DFT results

| compound | space group | system | experiment | theory | remark | result |
|---|---|---|---|---|---|---|
| kagome Fe<sub>3</sub>Sn<sub>2</sub> | R-3m | - | - | r²SCAN+DMFT at 600 K with a fixed double counting, paramagnetic | - | E<sub>g</sub> (DMFT, paramagnetic) 0.0 eV; largest equal-time local moment along one axis in DMFT 2.26 μB; largest dynamically screened local magnetic moment along a single axis in the paramagnetic phase (DMFT) 1.60 μB |
| Y<sub>2</sub>W intermetallic | I4/mmm | at 4 GPa | - | DFT-HSE06 | - | electronic density of states near the Fermi level (within about 0.2 eV) 1.235 states/eV per atom; average Fermi velocity 3.784 10⁵ m/s |
| Ti<sub>3</sub>Rh<sub>3</sub>Ge<sub>2</sub>Si | P-62m | - | - | DFT-r2SCAN | - | number of electrons in occupied 4p states per Ge atom 3.1; E<sub>F</sub>-referenced center of mass of the occupied Ge 4p partial DOS -3.70 eV; number of electrons in occupied 3p states per Si atom 2.9; E<sub>F</sub>-referenced center of mass of the occupied Si 3p partial DOS -4.23 eV |
| Ge<sub>9</sub>C | I-4 | - | - | GFN1-xTB (tight binding) | without LO-TO splitting | ω<sub>max</sub>(Γ) 417 cm^-1 |
| Ca<sub>2</sub>Cu<sub>4</sub>GeP<sub>3</sub> | P-4m2 | - | - | DFT-r2SCAN | - | crystal density 5.19 g/cm^3 |
| beta-Y2Si2O7 | C2/m | Mg on Y's site | - | r²SCAN with HSE06 band edges | further charges may be stable | no. of unpaired e⁻ (charge 0) 1; no. of unpaired e⁻ (charge -1) 0.00 |
| Ba2RhIr3Sn4 | P-4m2 | - | - | DFT-r2SCAN | - | spectral reflectance R(λ) at 450 nm 46 %; spectral reflectance R(λ) at 550 nm 56 %; spectral reflectance R(λ) at 633 nm 52 %; spectral reflectance R(λ) at 650 nm 52 % |
| In<sub>4</sub>PBi<sub>3</sub> | P-43m | on the lattice of In4AsBi3 | - | optB88-vdW | without LO-TO splitting | ω<sub>max</sub>(Γ) 233 cm^-1 |
| interface of CdSe<sub>0.3125</sub>Te<sub>0.6875</sub> with AlSb, coherently strained to (110)-oriented CdSe<sub>0.6875</sub>Te<sub>0.3125</sub> | - | - | - | HSE06 + SOC | - | valence band step from AlSb to CdSe<sub>0.3125</sub>Te<sub>0.6875</sub> -0.495 eV; calculated E<sub>g</sub>(CdSe<sub>0.3125</sub>Te<sub>0.6875</sub>) 1.10 eV; calculated E<sub>g</sub>(AlSb) 1.49 eV |
| Sr3Ga3SbSi2O14 | P321 | neutral Sb vacancy, Sb-rich | - | DFT-r2SCAN | - | E<sub>f</sub> 11.34 eV |
| Ca<sub>3</sub>Ag<sub>2</sub>Al<sub>7</sub> intermetallic | R-3m | point defect Cd<sub>Ag</sub>, 1 in 8 | - | SevenNet-0 (machine-learned potential) | - | substitution energy 0.41 eV |
| monoclinic MoO<sub>2</sub> (10-1)/antifluorite Na<sub>2</sub>Te (110) interface, coincidence cell 2 | - | - | - | r²SCAN+rVV10 | this method failed a lab check: work of separation | W<sub>sep</sub> 0.586 J m⁻² |
| K<sub>2</sub>ZnHfO<sub>4</sub> (potassium zinc hafnium oxide) | I-4 | - | - | DFT-r2SCAN | - | electron effective mass in the ab plane 0.50 mₑ; electron effective mass along the c axis 0.49 mₑ |
| HfV<sub>2</sub>C<sub>2</sub> (hafnium vanadium carbide) | R-3m | - | - | DFT-PBEsol | - | lowest zone-center optical phonon frequency (negative if imaginary) 149.8 cm^-1; phonon-limited basal-plane resistivity at 300 K 27.62 μΩ-cm; c-axis resistivity due to electron-phonon scattering at 300 K 36.17 μΩ-cm; electron-phonon coupling constant λ 0.271; electron MFP at 300 K 7.699 nm |
| MoCo intermetallic | R-3m | - | - | r²SCAN + SOC | - | MAE density 0.24 MJ/m³; anisotropy energy E<sub>ani</sub> 0.040 meV per magnetic atom; magnetocrystalline anisotropy field μ₀H_A 1.2 T; magnetic hardness parameter 1.08; theoretical limit of the magnetic energy product (BH)_max 53 kJ/m³; spin contribution to the magnetization 0.52 T |
| CaAgF<sub>6</sub> (calcium silver fluoride) | C2/m | - | - | DFT-HSE06 | - | magnitude of the largest Ag magnetic moment within atomic spheres 0.39 μB; magnitude of the largest F magnetic moment within atomic spheres 0.15 μB |
| Zn3WN4 | I-42m | electrons | - | HSE06 + SOC | - | Seebeck coefficient S at T = 900 K and doping concentration 1e+18 cm⁻³ -684 μV/K; Seebeck coefficient S at T = 900 K and doping concentration 1e+19 cm⁻³ -486 μV/K; Seebeck coefficient S at T = 900 K and doping concentration 1e+20 cm⁻³ -292 μV/K; Seebeck coefficient S at T = 900 K and doping concentration 1e+21 cm⁻³ -123 μV/K |
| Hf2CrPd | P4/mmm | - | - | DFT-r2SCAN | - | mean Cr spin magnetic moment including the spin polarization it induces 1.08 μB |
| pseudo-hollandite TlCr<sub>5</sub>Se<sub>8</sub> | - | - | - | revPBE | - | local spin moment on Cr 2.81 μB |
| AgSbSe | Pnma | - | - | r²SCAN+rVV10 | - | calculated volume deformation potential of the minimum direct band gap -0.23 eV; bulk modulus 46.6 GPa |
| LaGaTiO<sub>5</sub> (lanthanum gallium titanium oxide) | C2/c | - | - | DFT-r2SCAN | without LO-TO splitting | ω<sub>max</sub>(Γ) 822 cm^-1 |
| monolayer phosphorene on Mo(110) | - | - | - | r²SCAN+rVV10 | the sheet didn't stay whole | unrelaxed interfacial cleavage energy 4.729 J m⁻²; out-of-plane spacing between the 2D layer and the electrode 1.984 angstrom; work function Φ of the contact 4.646 eV; vacuum-level shift ΔE<sub>vac</sub> upon sheet adsorption -0.235 eV |
| ZrCu4ZnAl2 | P4/mmm | - | - | SG4 | - | volume 13.9 Å^3/atom |
| Mg6Ag5In | Immm | - | - | DFT-r2SCAN | - | plasma energy 6.92 eV; √⟨v_F²⟩ 11.5 ×10⁵ m/s; ρλ 12.2 ×10⁻¹⁶ Ω m²; min. plasma freq. 6.50 eV; maximum plasma frequency 7.26 eV; figure of merit ρλ along the optimal transport axis 10.9 ×10⁻¹⁶ Ω m² |
| delafossite ScCuO<sub>2</sub> | R-3m | -3.6% uniaxial strain along [0001] | unstrained ScCuO2 (3-layer polytype, R-3m): optical gap 3.88 eV (powder, UV-vis absorption spectra) | WC | - | calculated direct gap E<sub>g</sub>,dir 2.235 eV |
| Pd<sub>15</sub>InSn<sub>4</sub> intermetallic | P4/mmm | - | - | DFT-r2SCAN | - | Fermi-level DOS projected onto Pd 4d orbitals (per eV per Pd atom) 0.44; Fermi-level DOS projected onto In 5s orbitals (per eV per In atom) 0.19; Fermi-level DOS projected onto In 5p orbitals (per eV per In atom) 0.19; Fermi-level DOS projected onto Sn 5s orbitals (per eV per Sn atom) 0.12; Fermi-level DOS projected onto Sn 5p orbitals (per eV per Sn atom) 0.21 |
| Pt5RhTe12 | C2/m | Te migration by the vacancy mechanism, path: the easiest | - | r²SCAN+rVV10 on a learned potential's paths | - | barrier height for migration 1.82 eV |
| bismuthinite (Bi<sub>2</sub>S<sub>3</sub>) | - | point defect S<sub>Bi</sub>, site 4c at 0.01 0.25 0.17, in the growth that favours it most | - | r²SCAN+rVV10 with HSE06 band edges | - | midgap formation energy 0.95 eV |
| Zr<sub>2</sub>HfWN<sub>4</sub> (zirconium hafnium tungsten nitride) | C2/m | - | - | DFT (LDA) | - | electronic density of states near the Fermi level (within about 0.2 eV) 0.217 states/eV per atom |
| CaMn<sub>2</sub>O<sub>2</sub>(PO<sub>4</sub>)<sub>2</sub> | Fddd | - | - | r²SCAN+U | - | energy above hull (E<sub>hull</sub>) 90 meV per atom; crystal density 3.91 g/cm^3 |
| DyH2 | Fm-3m | - | density 7.76 g/cm³ (fluorite) | DFT-r2SCAN | - | rigidity modulus 59.0 GPa; modulus of elasticity in tension 145 GPa; Poisson's ratio ν 0.23; crystal density 7.86 g/cm^3; bulk modulus 89.0 GPa; universal anisotropy index A^U 0.55 |
| RbLuZnS3 | Cmcm | - | - | r²SCAN+rVV10 | - | Pugh's ductility index (B/G) 1.55; longitudinal elastic wave velocity (v<sub>l</sub>) 3.72 km s⁻¹; transverse wave speed c<sub>T</sub> 2.19 km s⁻¹; mean sound speed 2.43 km s⁻¹; Debye temperature θ<sub>D</sub> 250 K; glass limit of κ<sub>lat</sub> 0.54 W/m·K |